Entropy at 300 K: theory against experiment

α-SnS (Pnma)
- calculated, r²SCAN: 77.16 J/(K mol SnS)
- measured: 77 J/(mol K) (standard entropy, orthorhombic, 298 K)

B1 NaI
- calculated, LDA: 93.98 J/(K mol NaI)
- calculated, PET-OMAD-S (machine-learned potential): 99.12 J/(K mol NaI)
- calculated, PBEsol: 97.7 J/(K mol NaI)
- calculated, PBE: 101.1 J/(K mol NaI)
- measured: 98.53 J/(mol K) (standard entropy, 298 K)
- measured: 98.5 J/(mol K) (standard entropy, 298 K)
- measured: 99 J/(mol K) (standard entropy, cubic, 298 K)

alpha-alane (AlH3)
- calculated, PET-OMAD-S (machine-learned potential): 32.92 J/(K mol AlH3)
- calculated, LDA: 30.62 J/(K mol AlH3)
- calculated, PBEsol: 30.91 J/(K mol AlH3)
- calculated, r²SCAN: 28.14 J/(K mol AlH3)
- measured: 30 J/(mol K) (standard entropy, 298.15 K, evaluated compilation)
- measured: 30.6 J/(mol K) (standard entropy, at 298.15 K, from the low-temperature heat capacity)

cubic RuSe2
- calculated, PBEsol: 80.37 J/(K mol RuSe2)
- calculated, r²SCAN: 81.33 J/(K mol RuSe2)
- calculated, PET-OMAD-S (machine-learned potential): 81.81 J/(K mol RuSe2)
- measured: 80.8 J/(mol K) (standard entropy, 298 K)
- measured: 80.07 J/(mol K) (standard entropy, 298.15 K, adiabatic calorimetry from 5 K)

pilsenite (Bi4Te3)
- calculated, PBEsol: 364.3 J/(K mol Bi4Te3)
- calculated, PET-OMAD-S (machine-learned potential): 372.1 J/(K mol Bi4Te3)
- measured: 385.2 J/(mol K) (standard entropy, powder, 298 K, EMF of concentration cells)

rock-salt AgCl (Fm-3m)
- calculated, r²SCAN: 95.5 J/(K mol AgCl)
- calculated, LDA: 90.6 J/(K mol AgCl)
- calculated, PBEsol: 95.14 J/(K mol AgCl)
- measured: 95.085 J/(mol K) (standard entropy, 298 K)
- measured: 23 cal/(mol K) (standard entropy, 298 K, heat capacity integration)
- measured: 96.23 J/(mol K) (standard entropy, chlorargyrite, 298.15 K)

3C-Ag
- calculated, PBEsol: 41.27 J/(K mol Ag)
- calculated, PBE: 44.26 J/(K mol Ag)
- calculated, LDA: 40.12 J/(K mol Ag)
- calculated, PET-OMAD-S (machine-learned potential): 40.65 J/(K mol Ag)
- measured: 42.55 J/(mol K) (standard entropy, native silver, 298 K)
- measured: 10.21 cal/(mol K) (standard entropy, 298 K, third-law calorimetry)
- measured: 10.2 cal/(mol K) (standard entropy, 298 K, heat capacity integration)
- measured: 10.2 cal/(mol K) (standard entropy, fcc)

rock-salt NaBr (Fm-3m)
- calculated, LDA: 82.36 J/(K mol NaBr)
- calculated, PBE: 89.1 J/(K mol NaBr)
- calculated, PBEsol: 86.3 J/(K mol NaBr)
- calculated, PET-OMAD-S (machine-learned potential): 86.74 J/(K mol NaBr)
- measured: 86.8 J/(mol K) (standard entropy, 298 K)
- measured: 86.82 J/(mol K) (standard entropy, single crystal, 298.15 K, low-temperature calorimetry)